Calculated properties

r²SCAN+rVV10 gives MoSe3SBr [No. 2] an electron effective mass of 0.78 m0. Boltzmann equation in PET-OMat, on a structure that the potential relaxed and DFT didn't gives Ba3Yb2Co2N4 [Pccn] (temperature: 300) a Tr(κ_L)/3 at 300 K (BTE, ML interatomic potential) of 1.55 W/mK, a lattice thermal conductivity along the most conductive direction at 300 K from the Boltzmann transport equation with a machine-learned potential of 1.77 W/mK, a lattice thermal conductivity along the least conductive direction at 300 K (BTE, machine-learned potential) of 1.27 W/mK, a MLIP-based Boltzmann-transport lattice thermal conductivity anisotropy (highest/lowest direction) at 300 K of 1.39, an orientation-averaged phonon thermal conductivity at 300 K excluding phonon-isotope scattering (BTE with MLIP force constants) of 1.56 W/mK and an average phonon broadening relative to mode frequency at 300 K from the BTE with a machine-learning force field of 3.16 %. DFT (r2SCAN) gives InAl3N3As [R3m] a lattice parameter a of 3.384 angstrom, a lattice constant c of 34.58 angstrom, a ρ_calc of 4.541 g/cc, an average nearest-neighbor distance ⟨d_NN⟩ of 1.999 angstrom, a shortest Al–X distance (X in the first shell) of 1.845 angstrom and a maximum distance from Al to its first-shell neighbors of 2.024 angstrom. r²SCAN+rVV10 predicts that Cs3Pm3PuS8 [R-3m] has a total magnetic moment μ_tot excluding 4f electrons of 0.00 μB per formula unit. DFT (r2SCAN) gives CaCu3Rh4O12 [Im-3] a density of states at the Fermi level of 0.49 per eV per atom. DFT (r2SCAN) gives GaAl5P5As [Cm] (at 1 GPa) a min. optical phonon freq. at Γ (imag. as negative) of 87.93 cm^-1, an orientationally averaged electronic relative permittivity ε_r,∞ of 7.793 and a mean long-wavelength refractive index of 2.792. r²SCAN+rVV10 with HSE06 band edges gives ML h-BN on a Mo(110) electrode an E_c − E_F at the interface of 2.072 eV and an E_F − E_v at the interface of 3.549 eV. DFT (r2SCAN) gives Nd12Re5C15 [P-62m] an imaginary part of the interband dielectric function at 3 eV of 15 and an imaginary part of the interband dielectric function at 5 eV of 8.6. DFT (r2SCAN) gives the (103) surface of LaRhS3 [Pnma] an E_surf of 0.95 J m⁻². r²SCAN+rVV10 and r²SCAN gives Ba3Zr2S7 [No. 139] a strongest infrared line wavenumber of 351 cm^-1, an integrated IR intensity (strongest peak) of 4181 km/mol, a total integrated IR intensity of 12291 km/mol and a highest infrared-active longitudinal optical mode frequency of 433 cm^-1. r²SCAN+rVV10 predicts that P6_3/mmc WSe2(0001) covered by Fm-3m PbF2(111) has an ideal work of separation of 0.300 J m⁻², a closest atomic contact across the interface of 3.24 angstrom and an interface dipole potential step ΔV of 0.0753 eV. DFT (r2SCAN) predicts that Ca3YNi8 [No. 160] has a bulk elastic modulus of 107 GPa. hybrid DFT (HSE06) predicts that a neutral molybdenum vacancy in Mo3S3I [No. 148] (28-atom host supercell, chemical potentials taken from the elemental phases) (remark: doubtful: it includes the strain energy of another functional's geometry) has a formation energy E_f of 2.28 eV. r²SCAN with HSE06 band edges predicts that hafnium replacing yttrium in SrYF5 [No. 15] (under the most favorable growth conditions for the defect) has a formation energy at the VBM for charge state +1 of -7.05 eV and a formation energy at the VBM for charge state -1 of 9.89 eV. r²SCAN+D4 gives Zr5Se8 [Cm] a sliding energy barrier of 1.31 meV Å⁻² and a sliding barrier ΔE_slide (larger value if there are two inequivalent gaps) of 1.31 meV Å⁻². DFT (r2SCAN) gives a complex of interstitial nitrogen and indium replacing gallium in α-GaN a pair binding energy (energy cost of separating the pair) for In_Ga^{0} + N_i^{2+} -> (In_Ga–N_i)^{2+} of -0.13 eV, a pair binding energy (energy cost of separating the pair) for In_Ga^{0} + N_i^{+} -> (In_Ga–N_i)^{+} of -0.24 eV and a pair binding energy (energy cost of separating the pair) for In_Ga^{0} + N_i^{0} -> (In_Ga–N_i)^{0} of -0.19 eV. r²SCAN+U gives LiFeW2O8 [No. 15] a bulk elastic modulus of 119 GPa. DFT (r2SCAN) predicts that Pt5AgSi [No. 123] (remark: metallic, and in good metals electrons carry most of the heat) has a carrier thermal conductivity at 300 K according to the Wiedemann–Franz law of 55 W/mK, a Pugh's ductility index (B/G) of 3.54, a v_l of 4.22 km s⁻¹, a transverse acoustic velocity of 1.91 km s⁻¹, a Debye velocity of 2.15 km s⁻¹, a θ_D of 257 K and a minimum lattice thermal conductivity of 0.72 W/mK. vdW-DF3-opt2 predicts that MgCu2-type CaAl2 has an isotropic shear modulus of 42.5 GPa, an orientation-averaged Young's modulus of 103 GPa, an isotropic Poisson's ratio of 0.211, a C11 of 117 GPa, a C12 of 30.2 GPa and a C13 of 30.2 GPa. In the lab, it shows a Young's modulus of 85.5 GPa (nanoindentation) and a C11 of 97 GPa. r²SCAN+rVV10 with HSE06 band edges gives P-3m1 HfS2(0001) on I-42d AgGaS2(110) a barrier height for holes going from the film to the substrate of -0.405 eV and a barrier height for electrons going from the substrate to the film of -0.830 eV. r²SCAN+rVV10 predicts that I41/amd TiO2(112) on Pmc21 AlGaN2(100) [wurtzite (11-20)] has an ideal work of separation of 2.88 J m⁻², a closest atomic contact across the interface of 1.75 angstrom and an interface dipole potential step ΔV of 1.10 eV. r²SCAN+rVV10 predicts that BiCuTe2 [Pnma] has a bulk elastic modulus of 42 GPa. DFT (r2SCAN) predicts that Sr4BiO7 [P21] has an elastic constant C11 of 165 GPa, an elastic constant C12 of 49.7 GPa, an elastic constant C13 of 80.0 GPa, an elastic constant C22 of 118 GPa, an elastic constant C23 of 56.9 GPa and an elastic constant C33 of 143 GPa. HSE06 + SOC predicts that GaAs/In0.875Al0.125P on GaAs(110) has a barrier height for electrons going from the first layer to the second layer of 0.0643 eV, a barrier height for holes going from the first layer to the second layer of 0.322 eV, a calculated bandgap of the first layer of 1.30 eV and a calculated bandgap of the second layer of 1.69 eV.